Simulation summary

r2SCAN+rVV10 predicts that tetragonal FeMnS$_2$ [P-4m2, No. 115] has a convex hull distance ΔE$_{hull}$ of 111 meV atom⁻¹, a cohesive energy of 4.34 eV/atom and a density of 3.83 g/cc. r²SCAN gives triclinic O$_9$Se$_3$Y$_2$ [P-1, No. 2] a Fröhlich coupling constant α for holes of 5.95 and an average LO phonon energy of 57 meV. r²SCAN gives hexagonal LaSc$_3$ [P-6m2, No. 187] an interband ε$_2$ at 3 eV of 9.4 and an interband ε$_2$ at 5 eV of 3.7. r2SCAN+rVV10 gives triclinic GeMoS$_4$Ti [P1, No. 1] a volume per atom of 19 Å^3/atom. r2SCAN+rVV10 with HSE06 band edges predicts that MgAl2Se4 on MoTe2 (remark: this method failed a lab check: barrier for holes) has a valence band offset (bottom layer relative to the top layer) of 0.309 eV. r²SCAN gives Ta4Ni4B3 [P-6m2] a net magnetic moment μ of 0.0 μB per atom. r2SCAN with HSE06's shift predicts that amorphous germanium-arsenic-tellurium (9 at.% Ge, 18 at.% As and 73 at.% Te) (remark: a learned potential made the glass) has a refractive index at 1550 nm of 4.477. r²SCAN gives hexagonal TeZr [P-6m2, No. 187] (uniaxially strained by +2.4% along [11-20]) a volume per atom of 25 Å^3/atom. As measured, unstrained TeZr (P-6m2) has a volume of 23.68 Å³/atom (diffraction). r²SCAN gives cubic AlFeRuV [F-43m, No. 216] a 1D u$_{rms}$(V) at 298 K of 0.056 Å, a 1D u$_{rms}$(Fe) at 298 K of 0.055 Å, a 1D u$_{rms}$(Ru) at 298 K of 0.049 Å and a 1D u$_{rms}$(Al) at 298 K of 0.060 Å. r²SCAN predicts that orthorhombic BCaGaO$_4$ [Ccc2, No. 37] (remark: signs depend on the cell's orientation) has a purely electronic Pockels coefficient r33 of 0.43 pm/V, a purely electronic Pockels coefficient r23 of -0.23 pm/V, a purely electronic Pockels coefficient r42 of -0.21 pm/V, a purely electronic Pockels coefficient r13 of -0.33 pm/V and a purely electronic Pockels coefficient r51 of -0.32 pm/V. GGA-PBEsol predicts that tetragonal NbNiRh [I4mm, No. 107] (lattice fixed to that of NbRhAu) has a product of resistivity and electron mean free path in the ab plane of 12.20 10⁻¹⁶ Ω m² and an out-of-plane (c-axis) ρλ product of 21.47 10⁻¹⁶ Ω m². r²SCAN gives Ni9IrZn2 [P4/mmm] a ⟨ε$_2$^inter⟩ (800–2500 nm) of 60. r2SCAN+rVV10 gives Fm-3m NaBr(100) on P-3m1 CaMg2Sb2(10-11), fit 2 an ideal work of separation (W$_{sep}$) of 0.278 J/m^2, a smallest cross-interface atomic separation of 2.73 Å and an interface dipole potential of -0.722 eV. r2SCAN+rVV10 with HSE06 band edges gives a H interstitial defect (H$_{i}$) in monoclinic As$_2$Se$_3$ a zero-phonon line (ZPL) for electron capture at q = 0 of 1.20 eV, a reorganization energy for electron capture by the q = 0 defect of 0.38 eV, a ⟨ħω⟩ (e⁻ capture, initial q = 0) of 60 meV, a classical energy barrier to non-radiative electron capture by the defect in charge state 0 of 0.45 eV, a PL peak position for radiative electron capture by the 0 charge state of 0.82 eV and an emission FWHM at room temperature for electron capture in charge state 0 of 0.39 eV. r²SCAN predicts that matlockite-type ClEuO has a R at λ = 450 nm of 10 %, a R at λ = 550 nm of 12 %, a R at λ = 633 nm of 13 % and a R at λ = 650 nm of 13 %. r2SCAN+D4 gives Si2Te [Cmcm] (face: (1 0 0)) a ⟨γ⟩_Wulff of 0.29 J/m^2, a fraction of the Wulff shape covered by the predominant {hkl} family of 73 %, a particle flatness (Wulff model) of 4.35, a Wulff shape elongation of 1.28, a degree of sphericity of the equilibrium crystal habit of 0.61 and a formation energy of a 5-nanometer particle of 0.091 eV/atom. r2SCAN+U+rVV10 predicts that monoclinic Cl$_4$CsMn [C2/m, No. 12] has a hole effective mass at 7 degrees from the crystallographic a direction of 4.2 m0, a b-axis hole mass m$_h$,b of 15 m0 and a hole effective mass at 7° from the normal to the ab plane of 27 m0. r²SCAN gives CoPdRhS4 [Imma] a bare plasma frequency ω$_{pl}$ of 2.43 eV, a Fermi-surface rms average of v$_F$ of 2.82 ×10⁵ m/s, a ρ$_{0λ}$ product of 26.1 ×10⁻¹⁶ Ω m², a minimum unscreened plasma frequency of 2.01 eV, a largest principal plasma frequency of 2.97 eV and a resistivity × MFP along the best axis of 17.8 ×10⁻¹⁶ Ω m². r2SCAN with spin–orbit coupling gives KLiIn2O4 [Cmcm] a VB spin splitting of 0.00 meV, a spin-splitting coefficient α$_{VB}$ of 0.00 eV Å, a spin-orbit-induced spin splitting in the conduction band of 0.00 meV and a CB spin-splitting coefficient α of 0.00 eV Å. r²SCAN predicts that cubic CTa$_3$Zn$_3$ [Fd-3m, No. 227] has an average Bader charge of Ta of 1.08 e, an average Bader charge of Zn of -0.37 e and an average Bader charge of C of -2.14 e. HSE06 with spin–orbit coupling predicts that hole carriers in trigonal Ba$_3$N$_2$O$_{12}$Si$_6$ [P-3, No. 147] has a thermoelectric power (TEP) at 900 K with doping of 1e+18 per cubic centimetre of 786 μV/K, a thermoelectric power (TEP) at 900 K with doping of 1e+19 per cubic centimetre of 588 μV/K, a thermoelectric power (TEP) at 900 K with doping of 1e+20 per cubic centimetre of 389 μV/K and a thermoelectric power (TEP) at 900 K with doping of 1e+21 per cubic centimetre of 189 μV/K. r²SCAN predicts that hexagonal Au$_2$GdZn$_3$ [P6/mmm, No. 191] has a R at λ = 450 nm of 44 %, a R at λ = 550 nm of 53 %, a R at λ = 633 nm of 62 % and a R at λ = 650 nm of 63 %. r²SCAN gives orthorhombic MgS$_3$Zn$_2$ [Cmc2$_1$, No. 36] a pressure coefficient dω/dp of the highest optical phonon of 8.7 cm-1/GPa, a mode Grüneisen parameter of the highest-frequency phonon of 1.75, a minimum mode Grüneisen parameter γ$_{min}$ (ω ≥ 50 cm-1) of -1.3 and a modulus of volume elasticity of 71 GPa. r2SCAN with HSE06 band edges gives a vacancy on the O sublattice (V$_{O}$) in rhombohedral O$_{12}$TeY$_6$ [R-3, No. 148] (Wyckoff position 18f (0.03, 0.22, 0.4), at the chemical potential limit most favorable to the defect) a formation energy in the +2 charge state with the Fermi level at the valence band maximum of -3.02 eV. r2SCAN with HSE06 band edges gives a vacancy on the O sublattice (V$_{O}$) in orthorhombic GeLi$_2$O$_3$ [Cmc2$_1$, No. 36] (8b site (0.15, 0.18, 0.4), under growth conditions most favorable to the defect) (remark: further charges may be stable) a formation energy in the +2 charge state with the Fermi level at the valence band maximum of -3.59 eV, a formation energy in the +1 charge state with the Fermi level at the valence band maximum of -1.48 eV and a formation energy in the 0 charge state with the Fermi level at the valence band maximum of 0.62 eV. r2SCAN with HSE06 band edges gives Te vacancy in BaGeTeO6 [P312] (in the growth that favours it most) (remark: further charges may be stable) a formation energy in the +3 charge state with the Fermi level at the valence band maximum of 3.50 eV, a formation energy in the +2 charge state with the Fermi level at the valence band maximum of 4.41 eV, a formation energy in the +1 charge state with the Fermi level at the valence band maximum of 6.55 eV, a formation energy in the 0 charge state with the Fermi level at the valence band maximum of 8.91 eV, a formation energy in the -1 charge state with the Fermi level at the valence band maximum of 11.53 eV and a formation energy in the -2 charge state with the Fermi level at the valence band maximum of 14.97 eV. r2SCAN shifted to the HSE06 gap predicts that ADP (H$_6$NO$_4$P) [I-42d, No. 122] has a n$_∞$ of 1.52, a high-frequency dielectric constant ε$_∞$ of 2.30, a refractive index at 589 nm of 1.52, a long-wavelength Δn of 0.061, a birefringence at a wavelength of 589 nm of 0.062 and an Abbe number of 86. Experimentally, it has a refractive index of 1.52 (single crystal, ruby laser light) and a size of the birefringence of 0.045 (single crystal). r2SCAN+rVV10 with HSE06 band edges predicts that Pm-3m HfRu(110) on P21/m Bi2In4S9(001) (remark: this method failed a lab check: a barrier's change between two metals on one substrate) has a p-type SBH of 1.95 eV. r2SCAN+U predicts that monoclinic O$_9$S$_3$V [Cc, No. 9] has a m$_e$* (21° from [101]) of 29 m0. r2SCAN+rVV10 gives P41212 TeO2(101) on I4/mmm CaO2(001) an ideal work of separation (W$_{sep}$) of 0.65 J/m^2, a smallest cross-interface atomic separation of 2.23 Å and an interface dipole potential of -0.17 eV. r²SCAN predicts that orthorhombic Co$_3$Cs$_2$S$_4$ [Ibam, No. 72] (T = 300 K) has an a-axis lattice thermal conductivity of 2.6 W/(m·K), a b-axis lattice thermal conductivity of 2.5 W/(m·K) and a lattice thermal conductivity along [001] of 1.3 W/(m·K). r2SCAN with HSE06's shift gives amorphous Hf$_{30.6}$La$_{8.6}$O$_{34}$N$_{26.7}$ (remark: a learned potential made the glass) a calculated Tauc-plot optical bandgap of 3.379 eV and a refractive index at 633 nm of 2.385.